Reported measurements

When MgTiO3 (R-3, hexagonal axes, Z = 6, diffraction) is measured, the unit cell volume is 308 Å³. Researchers measured YGa2Ni3 (P6/mmm, 18 atoms per cell, diffraction) and found that its unit cell volume is 270 Å³. When V5S4 (I4/m, Z = 2, diffraction) is measured, the unit cell volume is 260 Å³. When ZnH4C4I2N2 (P21/m, 26 atoms per cell, 170 K, diffraction) is measured, the unit cell volume is 437 Å³. Researchers measured Cr2FeS4 (Fd-3m, 56 atoms per cell, diffraction) and found that its unit cell volume is 998 Å³. When NaPH2OF6 (Pnna, 44 atoms per cell, 100 K, diffraction) is measured, the unit cell volume is 505 Å³. When MgLiAs (F-43m, 12 atoms per cell) is measured, the unit cell volume is 240 Å³. Researchers measured Pu5Pt3 (P63/mcm, Z = 2, diffraction) and found that its unit cell volume is 380 Å³. When C8H7Br3N2O3 (P-1, 46 atoms per cell, 273 K, diffraction) is measured, the unit cell volume is 611 Å³. When BaCoPO4F (P212121, Z = 4, 120 K, diffraction) is measured, the unit cell volume is 419 Å³. Researchers measured VSi2 (hexagonal, P6222, Z = 3) and found that its unit cell volume is 117 Å³. When Tm2SO2 (P-3m1, Z = 1, diffraction) is measured, the unit cell volume is 80 Å³. Researchers measured YOF (rhombohedral, R-3m, 18 atoms per cell, hexagonal axes, stoichiometric) and found that its unit cell volume is 236 Å³. Researchers measured RhSe2 (pyrite, Pa-3, 12 atoms per cell, 66.7 at.% Se, X-ray powder diffraction) and found that its unit cell volume is 216 Å³. Researchers measured InSb (F-43m, 8 atoms per cell, 300 K) and found that its unit cell volume is 272 Å³. When ErSi2Pd2 (I4/mmm, Z = 2, diffraction) is measured, the unit cell volume is 163 Å³. When SiC (8H, P63mc, 16 atoms per cell) is measured, the unit cell volume is 165 Å³. When Al2Ce (C15 (Cu2Mg type), Fd-3m, 24 atoms per cell, diffraction) is measured, the unit cell volume is 524 Å³. Researchers measured DyHg (CsCl type, Pm-3m, Z = 1, 298 K) and found that its unit cell volume is 50 Å³. Researchers measured NaY3SiS7 (P63, Z = 2, diffraction) and found that its unit cell volume is 471 Å³. When LiSm3SiS7 (hexagonal, P63, Z = 2) is measured, the unit cell volume is 492 Å³. Researchers measured Nb3GeS6 (P63/mcm, 20 atoms per cell, diffraction) and found that its unit cell volume is 389 Å³. When TlH2C6S4Br4N2 (Pnma, Z = 4, 120 K, diffraction) is measured, the unit cell volume is 1480 Å³. Researchers measured LiOH (red PbO type, P4/nmm, Z = 2) and found that its unit cell volume is 54 Å³. When Ag (Fm-3m, 4 atoms per cell, polycrystal, X-ray diffraction) is measured, the unit cell volume is 69 Å³. Researchers measured MnBi2Te4 (R-3m, hexagonal axes, 21 atoms per cell) and found that its unit cell volume is 657 Å³. When GeTe (cubic, Fm-3m, 8 atoms per cell, 733 K) is measured, the unit cell volume is 215 Å³. Researchers measured SmMn2Ge2 (I4/mmm, 10 atoms per cell, X-ray powder diffraction) and found that its unit cell volume is 180 Å³. When KAlP4O12 (C2/m, 72 atoms per cell, 296 K, diffraction) is measured, the unit cell volume is 1010 Å³. When LaTe2 (Fe2As structure, P4/nmm, Z = 2) is measured, the unit cell volume is 187 Å³. When RbH2PO4 (I-42d, 32 atoms per cell, 298 K) is measured, the unit cell volume is 422 Å³. Researchers measured Ba2ZnWO6 (Fm-3m, Z = 4) and found that its unit cell volume is 535 Å³.